{"compound": "ZrFeBC", "space_group": "P4/nmm", "method": "MACE-MPA-0 (machine-learned potential)", "remark": "not the ground state", "arithmetic mean of the Voigt and Reuss shear moduli [GPa]": 93.14, "polycrystalline Young's modulus (Hill) [GPa]": 239.2, "elastic tensor component C11 [GPa]": 294.0, "elastic tensor component C12 [GPa]": 146.3, "elastic tensor component C13 [GPa]": 108.9, "elastic tensor component C33 [GPa]": 346.4}
{"compound": "hexagonal nickel titanium silicide (Ni₂TiSi)", "space_group": "#194", "method": "r²SCAN", "real part of the dielectric function at 633 nm": 17, "imaginary part of the dielectric function at 633 nm": 18}
{"compound": "rhombohedral chromium hafnium selenide (CrHf₃Se₆)", "space_group": "#148", "method": "r²SCAN", "Cr spin moment magnitude (with SOC) [Bohr magnetons]": 3.73}
{"compound": "orthorhombic strontium lanthanum rhodium oxide (SrLaRh₂O₆)", "space_group": "#31", "method": "r²SCAN", "average net Bader charge per Sr atom [e]": 1.62, "average net Bader charge per La atom [e]": 2.16, "average net Bader charge per Rh atom [e]": 1.47, "average net Bader charge per O atom [e]": -1.12}
{"compound": "Sc6InAl5", "space_group": "Immm", "method": "r²SCAN", "remark": "metallic, and in good metals electrons carry most of the heat", "ratio of bulk to shear moduli (K/G)": 1.93, "longitudinal wave velocity [km/s]": 6.09, "shear wave velocity [km/s]": 3.37, "average sound velocity [km/s]": 3.76, "θ_D [K]": 414, "minimum lattice thermal conductivity κ_min [W/m-K]": 0.98}
{"compound": "monoclinic rubidium trimolybdate (Rb₂Mo₃O₁₀)", "space_group": "#15", "system": "(110) surface plane", "method": "r²SCAN", "valence band maximum below the vacuum level [eV]": 7.13}
{"compound": "tetragonal K₂PdCl₄(111)/trigonal Se(101̄0)", "method": "r2SCAN+rVV10 with HSE06 band edges", "valence band offset ΔE_v (positive if lower in Se) [eV]": -1.70, "conduction band offset ΔE_c (positive if lower in Se) [eV]": -0.22}
{"compound": "C8H4MnO4", "space_group": "P2/c", "method": "r2SCAN+rVV10", "electron effective mass m_e* along the b direction [m_e]": 3.8, "effective electron mass at 9° to the ab-plane normal [m_e]": 11, "electron effective mass in a direction tilted 9 degrees from the a axis [m_e]": 24}
{"compound": "monoclinic cadmium lead tin sulfide (Cd₃PbSn₂S₆)", "space_group": "#6", "method": "GGA-PBEsol", "ΔE_f [eV per atom]": -0.51}
{"compound": "tetragonal potassium scandium hydride (K₂ScH₅)", "space_group": "#123", "method": "vdW-DF3-opt1", "B_0 [GPa]": 16}
{"compound": "rhombohedral strontium nickel fluoride (SrNiF₆)", "space_group": "#166", "system": "(101̄0) surface plane, F (out of 3 F) termination above 2 F (out of 3 F) and SrNi, from the bulk band edges", "method": "r2SCAN+U", "surface electron affinity χ [eV]": 7.60}
{"compound": "Sr3SiO", "space_group": "Imma", "system": "-0.5% biaxial strain in the (100) plane", "experiment": "unstrained Sr3SiO (Pnma): volume = 25.54 Å³/atom (diffraction)", "method": "HSE", "volume per atom [Å³/atom]": 25.4}
{"compound": "orthorhombic barium lutetium oxide (BaLu₂O₄)", "space_group": "#63", "method": "GGA-PBEsol", "volume per atom [Å³/atom]": 14.7}
{"compound": "cubic barium calcium ruthenium oxide (Ba₂CaRuO₆)", "space_group": "#225", "system": "(111) surface plane, Ca termination above Ba", "method": "r²SCAN", "work function φ [eV]": 1.30}
{"compound": "rock-salt PbTe", "space_group": "Fm-3m", "system": "temperature: 300, bands: hse06, carriers: holes, doping: 19", "method": "AMSET without the carriers' screening of phonons (r2SCAN's bands fitted to HSE06's, with spin-orbit coupling)", "S (AMSET, p = 10¹⁹ cm⁻³, T = 300 K) [μV K⁻¹]": 124, "p-type PF_max (AMSET, 300 K) [μW/(cm K²)]": 45.3, "p-type PF_max (AMSET, best axis, 300 K) [μW/(cm K²)]": 45.3, "p-type power factor anisotropy at 300 K (AMSET, best-axis peak over worst-axis value at the same doping)": 1.0, "maximum p-type thermoelectric figure of merit at 300 K (assumed κ_L)": 0.36}
{"compound": "trigonal potassium sodium ruthenium bromide (KNaRuBr₆)", "space_group": "#149", "method": "r2SCAN+rVV10", "magnetic moment per atom [Bohr magnetons per atom]": 0.00}
{"compound": "orthorhombic Br₃ClCs₂F₂Se", "space_group": "#42", "method": "DFT-LDA", "volume per atom [Å³/atom]": 27.9}
{"compound": "ZnTe₁₋ₓSeₓ (x = 0.889)", "space_group": "#216", "system": "random alloy", "method": "HSE", "computed E_g^SOC [eV]": 2.19, "computed bowing parameter b of the energy gap [eV]": 1.29, "bowing parameter with spin-orbit coupling [eV]": 1.40}
{"compound": "orthorhombic La-Ir-Zn compound LaIrZn₃", "space_group": "#63", "method": "r²SCAN", "EFG V_zz (La) [×10²¹ V/m²]": 8.74, "abs(C_Q) for La [MHz]": 43.5, "max. NQR freq. (La) [MHz]": 8.37}
{"compound": "C26H36N4O6", "space_group": "P-1", "method": "r2SCAN+rVV10", "formation energy relative to the convex hull [meV per atom]": 127, "atomization energy per atom [eV per atom]": 4.73, "ρ_calc [g/cc]": 1.39}
{"compound": "LaZrSbO6", "space_group": "P-31c", "method": "r²SCAN", "linear pressure coefficient of E_g [meV/GPa]": 32.3, "computed band gap volume deformation potential [eV]": -4.19, "computed a_V (lowest direct gap) [eV]": -3.77, "bulk modulus of elasticity [GPa]": 130}
{"compound": "monoclinic potassium mercury manganese bromide (KHgMnBr₅)", "space_group": "#15", "method": "r2SCAN+U+rVV10", "shortest Mn–Br distance [Å]": 2.50, "shortest Hg–Br distance [Å]": 2.64, "shortest K–Br distance [Å]": 3.25}
{"compound": "monoclinic yttrium zirconium fluoride (YZrF₇)", "space_group": "#4", "method": "r²SCAN", "formation energy relative to the convex hull [meV per atom]": 19, "atomization energy per atom [eV per atom]": 6.00, "ρ_calc [g/cc]": 3.73}
{"compound": "InNbO4", "space_group": "P2/c", "system": "Yb on In's site, in the growth that favours it most", "method": "r2SCAN with HSE06 band edges", "ΔE_f(q = +1) with the Fermi energy at the VBM [eV]": 0.29, "ΔE_f(q = 0) with the Fermi energy at the VBM [eV]": 0.28, "ΔE_f(q = -1) with the Fermi energy at the VBM [eV]": 4.15}
{"compound": "orthorhombic As₂CTi₄", "space_group": "#55", "method": "r²SCAN", "D(E_F) [per eV per atom]": 0.60}
{"compound": "P63/mmc WSe2(0001) on R-3 ScCl3(0001)", "method": "r2SCAN+rVV10 with HSE06 band edges", "valence band offset ΔE_v (positive if lower in ScCl₃) [eV]": 3.98, "conduction band offset ΔE_c (positive if lower in ScCl₃) [eV]": 0.25}
{"compound": "Sc4ZnGaO", "space_group": "Cmcm", "method": "r²SCAN", "occupation n_4p per Ga atom": 3.0, "E_F-referenced center of mass of the occupied Ga 4p partial DOS [eV]": -1.57, "occupation n_2p per O atom": 4.9, "E_F-referenced center of mass of the occupied O 2p partial DOS [eV]": -6.54}
{"compound": "monoclinic Hg₂LiO₂Se₂Tl", "space_group": "#5", "method": "DFT-LDA", "computed energy band gap [eV]": 0.00}
{"compound": "monoclinic cobalt diantimonide", "system": "(010) surface plane, no spin", "method": "r²SCAN", "surface energy [J m⁻²]": 1.02}
{"compound": "hexagonal scandium cobalt aluminum silicide (Sc₃CoAl₃Si₂)", "space_group": "#189", "method": "r²SCAN", "C11 [GPa]": 221, "C12 [GPa]": 53.3, "C13 [GPa]": 67.7, "C33 [GPa]": 214, "C44 [GPa]": 114}
{"compound": "gamma-tellurium dioxide", "method": "r²SCAN", "remark": "signs depend on the cell's orientation", "bare electronic contribution to r41 [pm/V]": 0.13, "bare electronic contribution to r52 [pm/V]": 0.13, "bare electronic contribution to r63 [pm/V]": 0.14}
{"compound": "ZrPt4Zn3", "space_group": "Pmma", "method": "r²SCAN", "⟨V_Bader⟩(Zr) [Å^3]": 11.7, "⟨V_Bader⟩(Pt) [Å^3]": 19.5, "⟨V_Bader⟩(Zn) [Å^3]": 10.9}